Calculated properties

| Compound | Space group | Method | Remark | Result | measured |
|---|---|---|---|---|---|
| CaF2(111)/GeSb2Te4(0001) | - | r2SCAN+rVV10 | - | W_sep 0.208 J m-2; d_min (film–substrate) 3.29 Å; interface dipole Δ -0.155 eV | - |
| BaSr2Al2Sb4 | C2/m | r2SCAN+rVV10 | - | L* 69; color coordinate a* 3; CIELAB b* (+ yellow, − blue) -4; metric chroma C*_ab 5 | - |
| monolayer PtTeS stacked on monolayer PtTeSe | - | r2SCAN+rVV10 with HSE06 band edges | this method failed a lab check: barrier for holes | VBO (PtTeSe relative to PtTeS) 0.669 eV | - |
| vanadium(IV) oxide | P1 | r2SCAN+U | - | magnetization 0.38 T | - |
| Pt8GaSi2 | C2/m | r²SCAN | - | Re(ε) at 633 nm -9.0; imaginary dielectric function ε_2(633 nm) 22 | - |
| YAgSnS3 | Pnma | r²SCAN | - | per-atom electron population of the occupied S(3p) states 4.8; centre of gravity of the occupied S 3p states with respect to the top of the valence band -3.16 eV | - |
| stibnite Sb2S3 | Pnma | r2SCAN+rVV10 and r2SCAN | - | strongest infrared line wavenumber 111 cm-1; absolute infrared intensity of the most intense band 1521 km/mol; sum of IR intensities 3950 km/mol; max. polar LO freq. 345 cm-1 | - |
| Cs2LiGaF6 | P-3m1 | r²SCAN | - | root-mean-square displacement of Cs along one axis at 298 K 0.150 Å; root-mean-square displacement of Li along one axis at 298 K 0.152 Å; root-mean-square displacement of Ga along one axis at 298 K 0.113 Å; root-mean-square displacement of F along one axis at 298 K 0.139 Å | - |
| silver copper selenide | P6_3/mmc | r²SCAN | - | N(E) within ~0.2 eV of E_F 0.045 states/eV per atom | - |
| InVF6 | Fm-3m | r2SCAN+U | - | main component V_zz of the EFG tensor at In 0.177 ×10²¹ V/m²; η of the EFG at In 0.00; unsigned quadrupole coupling constant (QCC) of In 3.30 MHz; In NQR frequency ν_NQR (highest line) 0.551 MHz; main component V_zz of the EFG tensor at V 8.16 ×10²¹ V/m²; η of the EFG at V 0.00 | - |
| MgCuO2 | Cmme | r²SCAN | - | N(E) within ~0.4 eV of E_F 0.269 states/eV per atom | - |
| Ag5PdF8 | I-4 | r²SCAN | - | elastic constant C11 106 GPa; elastic constant C12 63.3 GPa; elastic constant C13 56.8 GPa; elastic constant C33 66.2 GPa; elastic constant C44 2.7 GPa; elastic constant C66 24.5 GPa | - |
| Mg2TaN3 | Cmc2_1 | r²SCAN | - | energy above the hull (EAH) 53 meV per atom; atomisation energy per atom 5.56 eV atom⁻¹; volumetric mass density 5.70 g/cm³; DFT+SOC formation energy -1.268 eV atom⁻¹ | - |
| scandium sesquitelluride | P2_1/m | r2SCAN+rVV10 | - | effective mass of electrons 0.70 mₑ | - |
| Hf2RhAg3 | P4mm | DFT-LDA | doubtful: it includes the strain energy of another functional's geometry | ΔH_f -0.30 eV atom⁻¹ | - |
| Sc2OsIr | Fm-3m | r²SCAN | - | DOS at E_F with SOC 0.51 per eV per atom; binding energy per atom relative to free atoms (SOC included) 6.30 eV atom⁻¹ | - |
| IrGa3 | Cmcm | r²SCAN | - | DOS at the Fermi level 0.30 per eV per atom | - |
| KTi2F7 | P2/m | r2SCAN+U | - | computed E_g^dir 1.89 eV | - |
| La3CoAl2O9 | P-3m1 | r2SCAN+U | - | unsigned quadrupole coupling constant (QCC) of Al 0.191 MHz; Al NQR frequency ν_NQR (highest line) 0.057 MHz | - |
| LaPtGa3 | I4mm | MACE-MPA-0 (machine-learned potential) | without LO-TO splitting | highest-frequency Γ mode without LO–TO splitting 208 cm-1 | - |
| cerium(III) nitride | P6_3mc | r²SCAN | - | K_0 78 GPa | CeN (Fm-3m): bulk modulus = 135.2 GPa (powder, angle-dispersive synchrotron XRD in diamond anvil cell) |
| Cs2Na2IrO4 | C2/m | r²SCAN | - | total magnetic moment per atom 0.00 μB/atom | - |
| Nb4CuAgAl6 | C2/m | MACE-MPA-0 (machine-learned potential) | - | ΔH_f -0.26 eV atom⁻¹ | - |
| RbAgZrTe2S | P21/m | r2SCAN+rVV10 shifted to the HSE06 gap | - | real part of the refractive index at 589 nm with the electric field 28° off the a axis 3.16; refractive index at 589 nm at 50° to the c axis 3.50; RI at 589 nm (along b) 3.86 | - |